Calculated properties

r2SCAN gives Sn6GeSi3 (R3m, rhombohedral) a V/N of 29.1 Å3/atom.

r2SCAN predicts that a random solid solution of GaN0.923P0.077 (F-43m, cubic) has a V/N of 11.9 Å3/atom.

r2SCAN gives Rb2Pd3S4 (Fddd, orthorhombic) a V/N of 25.0 Å3/atom.

r²SCAN+rVV10 predicts that La4Bi2N2S (C2/m, monoclinic) has a V/N of 27.7 Å3/atom.

SevenNet-l3i5 (machine-learned potential) gives monoclinic BaBiO3 (C2/m, monoclinic) (under biaxial strain of +1% in the (001) plane) a V/N of 17.4 Å3/atom. In the lab, unstrained BaBiO3 (C2/m) shows a volume of 16.42 Å³/atom (diffraction).

r2SCAN gives Mg14CrBi (Amm2) a V/N of 22.5 Å3/atom.

r²SCAN+rVV10 predicts that a random solid solution of Hg0.633Pd0.367Se (F-43m, cubic) (remark: The cell didn't keep the structure that is given, since its atoms moved up to 1.7 Å from their sites and it was strained by 10%, so its values are those of a distorted form) has a V/N of 24.5 Å3/atom.

MACE-MPA-0+D3(BJ) (machine-learned potential) predicts that H6Cd2SeSBr6 (P1, triclinic) has a V/N of 23.9 Å3/atom.

PBEsol gives rock-salt InN (Fm-3m) a V/N of 12.6 Å3/atom. As measured, InN (P63mc) has a volume of 15.39 Å³/atom (diffraction).

HSE06 gives ScCuS2 (P-42_1m, tetragonal) a V/N of 17.8 Å3/atom. Experiment gives ScCuS2 (P3m1) a volume of 18.40 Å³/atom (diffraction).

r2SCAN gives TaAl2 (Pnma, orthorhombic) a V/N of 16.0 Å3/atom.

r2SCAN gives SrPtSn2 (Immm, orthorhombic) a V/N of 25.5 Å3/atom.